First-principles data

## Ca-Fe-Al compound CaFe₂Al₃ (P4/mmm, tetragonal)
HSE06 hybrid DFT results
mean atomic volume: 16.7 A^3/atom

## Pu-Sn compound PuSn₂ (P6/mmm, hexagonal)
r2SCAN meta-GGA results
mean atomic volume: 26.3 A^3/atom

## Tb3Fe5O12 (Ia-3d)
r2SCAN+U results
mean atomic volume: 12.0 A^3/atom
experiment: volume = 12.02 Å³/atom (diffraction)

## Pt5AlSi (P4/mmm)
HSE06 hybrid DFT results
mean atomic volume: 15.0 A^3/atom

## Sc₂SbS (R-3m, rhombohedral)
MACE-MPA-0 (machine-learned potential) results
mean atomic volume: 21.3 A^3/atom

## K2MgMnCl6 (R-3m)
r2SCAN+U+rVV10 results
mean atomic volume: 25.0 A^3/atom

## double perovskite Sr₂HoSbO₆
r2SCAN meta-GGA results
mean atomic volume: 14.0 A^3/atom

## calcium lanthanum rhodium arsenide (CaLa₂Rh₄As₃) (P-4m2, tetragonal)
r2SCAN meta-GGA results
mean atomic volume: 19.6 A^3/atom

## rubidium thallium lanthanum oxide (Rb₄TlLa₃O₈) (R-3m, rhombohedral)
r2SCAN meta-GGA results
mean atomic volume: 19.1 A^3/atom

## monoclinic Ga₂Se₃
r2SCAN+rVV10 results
mean atomic volume: 24.6 A^3/atom
experiment: volume = 24.56 Å³/atom (diffraction)

## TaSi₂C₃ (P6₃mc, hexagonal)
MACE-MPA-0 (machine-learned potential) results
mean atomic volume: 11.8 A^3/atom

## potassium aluminum oxide (K₆AlO₃) (P-1, triclinic)
r2SCAN meta-GGA results
mean atomic volume: 35.3 A^3/atom